With HISS+SOC, we obtain for TaAu5 [C2/m] (at 3 GPa) a density of states within about 0.2 eV of the Fermi level of 0.300 states/eV per atom. Calculations on ScCu3 [P63/mmc] (on the lattice of ScRh3) with r2SCAN+rVV10 yield a density of states within about 0.2 eV of the Fermi level of 0.547 states/eV per atom. Calculations on VMo2N3 [R32] with r2SCAN yield a density of states within about 0.2 eV of the Fermi level of 0.512 states/eV per atom, a Drude plasma energy (mean over directions) of 6.037 eV, a Drude plasma energy (in the basal plane) of 5.773 eV, a Drude plasma energy (along c) of 6.534 eV, a resistivity times mean free path, ρλ (mean over directions) of 6.915 10⁻¹⁶ Ω m² and a resistivity times mean free path, ρλ (in the basal plane) of 7.497 10⁻¹⁶ Ω m². With r2SCAN+SOC, we obtain for Sr2CuPBi [P2_1/m] a density of states within about 0.2 eV of the Fermi level of 0.563 states/eV per atom. With HSE06, we obtain for Ca2Co3Cu [R-3m] (on the lattice of Ca2Co3Au) a density of states within about 0.2 eV of the Fermi level of 0.274 states/eV per atom, a spin polarisation near the Fermi level of 4.71 % and a largest spin moment on one atom of 1.934 μB. With HSE06, we obtain for AgCuAl intermetallic [Fmmm] a density of states within about 0.2 eV of the Fermi level of 0.255 states/eV per atom. With HSEsol, we obtain for the (1 1 0) surface of Sc2NiAl intermetallic [P4/mmm] (9.1 Å thick film) a density of states within about 0.2 eV of the Fermi level of 0.632 states/eV per atom. Calculations on the zirconium nickel germanide ZrNiGe2 [P4/nmm] with r2SCAN yield a density of states within about 0.2 eV of the Fermi level of 0.610 states/eV per atom. Calculations on TaNbSi3C5 [P3m1] (under uniaxial strain of +2% in the [1-100] direction) with PBEsol+SOC yield a density of states within about 0.2 eV of the Fermi level of 0.327 states/eV per atom. With optB88-vdW, we obtain for TiCr5Ga2 intermetallic [P-4m2] a density of states within about 0.2 eV of the Fermi level of 0.799 states/eV per atom. With MS0, we obtain for iron monoaluminide (FeAl) [Pm-3m] (+2% strain along [110], no Poisson relaxation) (remark: doubtful: the cells may be in different spin or electronic states, so their differences needn't come from the stated change) a density of states within about 0.2 eV of the Fermi level of 0.450 states/eV per atom, a mean Fermi velocity of 3.995 10⁵ m/s, a spin polarisation near the Fermi level of -63.60 %, a largest spin moment on one atom of 0.769 μB, an energy relative to the unstrained cell of -52.53 meV/atom and a uniaxial stress, positive in tension of -3.896 GPa. When unstrained FeAl (Pm-3m) is measured, the ordered moment is 0 μB (for Fe). Calculations on MoW3 intermetallic [Immm] (lattice parameters set to TaW3 values) with PBEsol yield a density of states within about 0.2 eV of the Fermi level of 0.498 states/eV per atom and a mean Fermi velocity of 7.095 10⁵ m/s. Calculations on TiCu2Al intermetallic [Fm-3m] (biaxially strained by -1.6% in the (001) plane) with LDA yield a density of states within about 0.2 eV of the Fermi level of 0.401 states/eV per atom, a mean Fermi velocity of 5.091 10⁵ m/s, an energy relative to the unstrained cell of 2.328 meV/atom and a mean in-plane stress, positive in tension of -2.140 GPa. Calculations on Ag7Cd intermetallic [Fm-3m] with r2SCAN+rVV10 yield a density of states within about 0.2 eV of the Fermi level of 0.275 states/eV per atom. With PBEsol, we obtain for CuZnOS [P3m1] a density of states within about 0.2 eV of the Fermi level of 0.425 states/eV per atom and a mean Fermi velocity of 3.556 10⁵ m/s. Calculations on Ti2CoPt2CuAl2 [P-4m2] with r2SCAN (remark: not the ground state) yield a density of states within about 0.2 eV of the Fermi level of 0.273 states/eV per atom, a spin polarisation near the Fermi level of 9.92 % and a largest spin moment on one atom of 1.713 μB. With HSE06, we obtain for MoRh intermetallic [P2/m] (lattice parameters set to NbRh values) a density of states within about 0.2 eV of the Fermi level of 0.622 states/eV per atom. Calculations on the cerium titanium germanide CeTiGe [I4/mmm] with r2SCAN yield a density of states within about 0.2 eV of the Fermi level of 2.033 states/eV per atom, a spin polarisation near the Fermi level of 73.99 % and a largest spin moment on one atom of 0.831 μB. With HSE12s, we obtain for Ni5Al3 [Cmmm] (+3% biaxial strain in the (010) plane) a density of states within about 0.2 eV of the Fermi level of 0.297 states/eV per atom, an energy relative to the unstrained cell of 13.39 meV/atom and a mean in-plane stress, positive in tension of 5.525 GPa. Calculations on WZrSTe3 [P3m1] with rVV10 (remark: doubtful) yield a density of states within about 0.2 eV of the Fermi level of 0.405 states/eV per atom. Calculations on Sc2ZrIn intermetallic [P4/mmm] with LDA (VWN) yield a density of states within about 0.2 eV of the Fermi level of 1.018 states/eV per atom and a mean Fermi velocity of 2.788 10⁵ m/s. Calculations on Sc3Pt4Zn2 intermetallic [C2/m] with r2SCAN yield a density of states within about 0.2 eV of the Fermi level of 0.410 states/eV per atom, a shear modulus (Hill average) of 41.26 GPa, a Young's modulus (Hill average) of 111.7 GPa, a Poisson's ratio (Hill average) of 0.353, a longitudinal speed of sound in a polycrystal of 3.997 km/s and a transverse speed of sound in a polycrystal of 1.902 km/s. With optPBE-vdW, we obtain for LaRhAuGa2 intermetallic [P4/nmm] a density of states within about 0.2 eV of the Fermi level of 0.804 states/eV per atom. Calculations on the vanadium silicide V5Si [Cmmm] with SOGGA yield a density of states within about 0.2 eV of the Fermi level of 0.951 states/eV per atom.